Calculated properties

YTiIrO$_{6}$ (C2/c, No. 15) was studied in r2SCAN, where its Pugh's ratio B/G equals 2.59, its compressional wave velocity equals 6.26 km/s, its sound velocity v$_{T}$ (shear mode) equals 3.16 km/s, its average elastic wave velocity v$_{m}$ equals 3.55 km/s, its θ$_{D}$ equals 458 K and its minimum phonon thermal conductivity equals 1.3 W/m·K.
PdGeSb (P2$_{1}$/c, No. 14) was studied in r2SCAN (remark: metallic, and in good metals electrons carry most of the heat), where its Pugh's ratio B/G equals 2.16, its compressional wave velocity equals 4.49 km/s, its sound velocity v$_{T}$ (shear mode) equals 2.40 km/s, its average elastic wave velocity v$_{m}$ equals 2.68 km/s, its θ$_{D}$ equals 292 K and its minimum phonon thermal conductivity equals 0.69 W/m·K.
Within r2SCAN + spin-orbit coupling, p-type carriers in α-Y$_{2}$Si$_{2}$O$_{7}$ (remark: The holes are so heavy that they may hop rather than move in bands, which the calculation assumes) is found to have a thermopower at 600 K for a doping level of 1e+18 cm⁻³ of 762 uV/K, a thermopower at 600 K for a doping level of 1e+19 cm⁻³ of 564 uV/K, a thermopower at 600 K for a doping level of 1e+20 cm⁻³ of 366 uV/K and a thermopower at 600 K for a doping level of 1e+21 cm⁻³ of 168 uV/K.
Within r2SCAN, an isolated Cu solute atom in hexagonal MnPtGa (P6$_{3}$/mmc, No. 194) (remark: it replaces Pt) is found to have a ΔH$_{sol}$ at saturation of 0.07 eV and a solute misfit volume of -3.1 Å³ per solute atom.
Within r2SCAN+U+rVV10, NiBr$_{3}$ (R-3, No. 148) is found to have a size of the Br NMR quadrupolar coupling C$_{Q}$ of 238 MHz and a position of the highest-frequency peak in the bromine NQR spectrum of 129 MHz.
HfOS (P213) was studied in r2SCAN+D4, where its K$_{0}$ equals 154 GPa.
Within r2SCAN, LaNiPd (Immm, No. 71) is found to have a La 5d partial density of states at the Fermi level per eV per La atom of 0.51, a La 4f partial density of states at the Fermi level per eV per La atom of 0.047, a Ni 3d partial density of states at the Fermi level per eV per Ni atom of 0.78 and a Pd 4d partial density of states at the Fermi level per eV per Pd atom of 0.30.
Within r2SCAN, a (10-17)-oriented Y$_{2}$Ru$_{3}$Ir surface (R-3m, No. 166) is found to have an E$_{surf}$ of 2.07 J m-2.
When Rh(NH3)3Cl3 (phase not stated) is measured, the refractive index is 1.766 (least principal value). Within r2SCAN+rVV10 shifted to the HSE06 gap, Rh(NH$_{3}$)$_{3}$Cl$_{3}$ (P2$_{1}$/m, No. 11) is found to have a real part of the refractive index at 589 nm with the electric field 24° off the a axis of 1.82, a n at 589 nm along the indicatrix axis 29° from the crystallographic c axis of 1.84 and a refractive index n along [010] at λ = 589 nm of 1.86.
Within HSE06 + spin-orbit coupling, Cu$_{2}$ZrTe$_{2}$Se (C2/m, No. 12) is found to have an intrinsic S at T = 600 K along the principal axis with the smallest σ of -132 uV/K and an intrinsic S at T = 900 K along the principal axis with the smallest σ of -81 uV/K.
The (010) surface of MgTi4N5 (Immm) (6.3 Å film) was studied in PBEsol, where its E$_{surf}$ equals 1.38 J m-2.
Within r2SCAN, YZrZn$_{10}$ (Pmmm, No. 47) is found to have a computed band gap of 0.00 eV.
Within r2SCAN, LaNiRhSnAs (P4/nmm, No. 129) is found to have a shear modulus of 40.0 GPa, a Young's modulus E of 107 GPa, a Poisson ratio (ν) of 0.34, a theoretical density of 8.43 g/cm^3, a bulk modulus of 115 GPa and a universal anisotropic index of 1.3.
Within r2SCAN, NbWO$_{4}$ (Cmmm, No. 65) is found to have a density of states within about 0.2 eV of the Fermi energy of 0.478 states/eV per atom.
Within LDA, Ca$_{2}$FePbO$_{6}$ (I4/m, No. 87) (remark: not the ground state) is found to have a density of states within about 0.2 eV of the Fermi energy of 0.556 states/eV per atom, a spin polarization ratio near the Fermi energy of -77.93 % and a maximum spin magnetic moment on a single atom of 1.836 μ_B.
CsBiMgSe$_{3}$ (P2$_{1}$/m, No. 11) was studied in r2SCAN+rVV10, where its Se 4p-band center vs. VBM (occupied states) equals -1.59 eV.
Within r2SCAN, Sr$_{2}$Mg$_{6}$In$_{3}$ (P-62m, No. 189) is found to have a Fermi-level density of states of 0.54 per eV per atom.
InAl$_{5}$P$_{6}$ (R3, No. 146) was studied in PET-OMat-S (machine-learned potential), where its lowest zone-centre optic mode frequency (negative when imaginary) equals 83.41 1/cm.
Within r2SCAN, a (100)-oriented Bi$_{3}$ScS$_{6}$ surface (P2$_{1}$/m, No. 11) is found to have an E$_{surf}$ of 0.16 J m-2.
Within r2SCAN, LaNiCuAl (R3m) is found to have a size of the Ni NMR quadrupolar coupling C$_{Q}$ of 28.8 MHz, a position of the highest-frequency peak in the nickel NQR spectrum of 14.4 MHz, a main component V$_{zz}$ of the EFG tensor at Cu of 7.99 ×10²¹ V/m², an EFG asymmetry parameter η at the Cu site of 0.00, a size of the Cu NMR quadrupolar coupling C$_{Q}$ of 42.5 MHz and a position of the highest-frequency peak in the copper NQR spectrum of 21.2 MHz.
Experimentally, Rb3Ti3O(PO4)3(P2O7) (Pca21) has a = 18.297, b = 6.304, c = 14.794 Å (orthorhombic, single crystal, 296.15 K, single-crystal XRD, on the paper's own axes). Rb3Ti3O(PO4)3(P2O7) (Pca21) was studied in RPBE, where its a-axis length equals 18.904 Å, its unit-cell parameter b equals 6.428 Å and its unit cell dimension c equals 15.256 Å.
Within r2SCAN, Au$_{3}$GaSn (P2$_{1}$/m, No. 11) is found to have a (ρλ)_max (worst transport axis) of 17.7 ×10⁻¹⁶ Ω m².
Within HSE06, a sheet of GeO is found to have an EA of 2.91 eV.
RaCrP2O7 (P-1) was studied in r2SCAN+U, where its computed smallest direct gap equals 2.94 eV and its computed energy gap including spin-orbit interaction equals 2.91 eV.
TiBrCl (Cm, No. 8) was studied in rev-vdW-DF2 (remark: doubtful: it relaxed to a cell whose proportions differ from the given one's by over 8%), where its ΔH$_{f}$ equals -1.57 eV/atom.
C11H15NO3 (P-1) was studied in r2SCAN+rVV10, where its mean atomic volume equals 8.3 Å³/atom.
Within LDA, Bi$_{2}$Sb$_{2}$S$_{3}$ (R-3m, No. 166) is found to have a lowest zone-centre optic mode frequency (negative when imaginary) of 38.75 1/cm.
CaSn2O4 (Imma) was studied in DD-r2SCANH, where its computed largest energy gap near the Fermi level equals 3.164 eV and its computed electronic gap between occupied and empty levels equals 3.164 eV.
Rb2TiO3 (Cmce) was studied in r2SCAN shifted to the HSE06 gap, where its zero-frequency electronic refractive index equals 1.71, its electronic part of the relative permittivity (ε$_{el}$) equals 2.93, its n at 589 nm equals 1.74, its long-wavelength birefringence equals 0.089, its Δn at 589 nm equals 0.095 and its Abbe number equals 38.
Within r2SCAN, Sc$_{4}$In$_{5}$Ga$_{2}$ (P2/m, No. 10) is found to have a (ρλ)_max (worst transport axis) of 42.7 ×10⁻¹⁶ Ω m².
As measured, unstrained MnO (Fm-3m) has an ordered moment of 5 μB (for Mn, neutron diffraction). MnO (Cmc21) (-1% biaxial strain in the (001) plane) was studied in r2SCAN, where its highest Gamma-point phonon wavenumber of the calculated cell equals 509.4 1/cm, its maximum spin magnetic moment on a single atom equals 4.063 μ_B, its E(ε) − E(0) equals 1.033 meV per atom and its half-trace of the in-plane stress tensor (compression negative) equals -1.288 GPa.
Within r2SCAN, KCaScF$_{6}$ (P-6, No. 174) is found to have a ΔH$_{f}$ of -3.95 eV/atom.